Calculated properties

calcite-type magnesium carbonate; GLLB-SC; calculated direct band gap: 8.915 eV
wurtzite mercury(II) sulfide (space group P6₃mc, No. 186); PBEsol (remark: without LO-TO splitting); highest-frequency Γ mode without LO–TO splitting: 284 cm^-1; vs lab value: HgS (cinnabar, P3121): highest zone-centre phonon 347.6 cm⁻¹ (powder, Raman spectroscopy)
zinc blende beryllium monosulfide (space group F-43m, No. 216), under uniaxial strain of +3% in the [111] direction; PBEsol; lowest zone-centre optic mode frequency (negative when imaginary): 541.9 cm^-1
HgCdTe2 (space group Pbam); r2SCAN+rVV10; volumetric mass density: 6.95 g/cc; formation energy with respect to competing phases: 32 meV/atom; E_coh: 2.08 eV atom⁻¹
Ba4Pt (space group Im-3m); r2SCAN; formation energy from the elements: -0.29 eV atom⁻¹
LaAc3Fe4O12 (space group Pm); PBE+U; maximum local magnetic moment: 3.82 μB; net magnetization: 0.00 T; energy of the lowest non-ferromagnetic order relative to the ferromagnetic state: -286 meV per magnetic atom
hcp K (space group P63/mmc); PBEsol (remark: doubtful); mean nearest-neighbour distance: 4.645 Å; a: 4.652 Å; lattice constant c: 7.579 Å; minimum distance from K to any other atom: 4.645 Å
Hf₂Ni₃Be (space group P6₃/mmc, No. 194); r2SCAN; formation energy from the elements: -0.43 eV atom⁻¹
Al₂AsSb(11-20) surface (space group R3m, No. 160), film 10.4 angstroms in thickness; PBEsol (remark: doubtful: it includes the strain energy of another functional's geometry); surface formation energy: 0.65 J m⁻²
CaMg2Bi2 (space group P63/mmc); r2SCAN+rVV10 (remark: without LO-TO splitting); highest-frequency Γ mode without LO–TO splitting: 241 cm^-1
barium titanium trisulfide (BaTiS₃) (space group Cmc2₁, No. 36); PBE; cell volume per atom: 23.4 Å³/atom; vs lab value: BaTiS3 (P63/mmc): volume 22.92 Å³/atom (diffraction)
CrB-type calcium monosilicide (space group Cmcm, No. 63), (001) in-plane biaxial strain of +0.8%; PBEsol; cell volume per atom: 23.3 Å³/atom; vs lab value: unstrained CaSi (Cmcm): volume 24.22 Å³/atom (diffraction)